First-principles data

Within DFT-r2SCAN, Cu2MnAl Heusler alloy (Fm-3m) is found to have an atomic volume of 12.9 Å³ per atom. In the lab, it shows a volume of 13.17 Å³/atom (diffraction).

Within DFT-r2SCAN, HoCo2Ge2 (I4/mmm) is found to have an atomic volume of 15.6 Å³ per atom.

La3FeO6 (Cmc2_1) was studied in r²SCAN+U, where its atomic volume equals 15.9 Å³ per atom.

Within DFT-r2SCAN, K2Sr3Si8 (P1) (spin-restricted) is found to have an atomic volume of 29.8 Å³ per atom.

Within DFT (LDA), Na2HgBrCl3 (Amm2) is found to have an atomic volume of 24.1 Å³ per atom.

In2AlSe4 (I-4) was studied in DFT-PBEsol, where its atomic volume equals 28.2 Å³ per atom.

Within DFT-r2SCAN, TiCoGe2 (Pbam) is found to have an atomic volume of 13.9 Å³ per atom.

Within DFT-r2SCAN, Ta2Nb5Co6 (R-3m) is found to have an atomic volume of 14.1 Å³ per atom.

stannite-type Cu2HgSnTe4 was studied in AM05, where its atomic volume equals 29.8 Å³ per atom.

Sn2GeSiO8 (I-4) was studied in SevenNet-0 (machine-learned potential), where its atomic volume equals 10.5 Å³ per atom.

BaRhO6I (P312) (at 15 GPa) was studied in r²SCAN+rVV10, where its atomic volume equals 13.4 Å³ per atom.

Ba2La2Sb3 (I2_13) was studied in r²SCAN+rVV10, where its atomic volume equals 35.9 Å³ per atom.

Within DFT (LDA), InBSb2 (P-4m2) (-0.8% axial strain in the [001] direction) is found to have an atomic volume of 24.4 Å³ per atom.

Within DFT-r2SCAN, CeMnGe (P4/nmm) is found to have an atomic volume of 21.9 Å³ per atom.

Rb2Mg2H4ClF (I4/mmm) was studied in PBEsol+D3(BJ)-ATM, where its atomic volume equals 15.3 Å³ per atom.

Within SCAN, Ta7Ag (Im-3m) is found to have an atomic volume of 17.3 Å³ per atom.